Calculated properties

crystal & symmetry & case & method & linear specific heat coefficient γ [mJ/(mol K²)] & experiment \\
\hline
VMoO$_{2}$ & R$\bar{3}$m, #166 & - & PBEsol+DMFT & 9.084 & - \\
AlB2-type VB2 & P6/mmm & +4.5% shear strain between [0001] and [1-100] & PBEsol+DMFT & 3.582 & VB2 (P6/mmm): Sommerfeld coefficient 3.99 mJ/(mol K²) (from the heat capacity, on a strongly textured, nearly single-crystalline sample) \\
MnFeCoNi & I-4m2 & at 6 GPa & PBEsol+DMFT & 58.52 & - \\
Ti$_{6}$C$_{5}$O(0 1 0) slab & C2/m, #12 & film 4.5 angstroms in thickness & PBEsol+DMFT & 19.34 & - \\
infinite-layer CaCuO$_{2}$ & - & - & PBEsol+DMFT & 3.876 & - \\
TiWZn$_{4}$ & P4/mmm, #123 & - & PBEsol+DMFT & 8.694 & - \\
Ti$_{2}$TaSn & P4/mmm, #123 & - & PBEsol+DMFT & 7.068 & - \\
Al$_{2}$NbB$_{4}$ & Immm, #71 & - & PBEsol+DMFT & 4.032 & - \\
Ru$_{2}$CoNi & P$\bar{6}$m2, #187 & - & PBEsol+DMFT & 19.428 & - \\
Zr$_{5}$Nb$_{3}$ & P4/mmm, #123 & - & PBEsol+DMFT & 38.152 & - \\
Sc$_{3}$VIr$_{4}$ & R$\bar{3}$m, #166 & - & PBEsol+DMFT & 42.704 & - \\
NbGeTe$_{4}$ & Cmc2$_{1}$, #36 & 2D slab, 1-layer slab & PBEsol+DMFT & 11.142 & - \\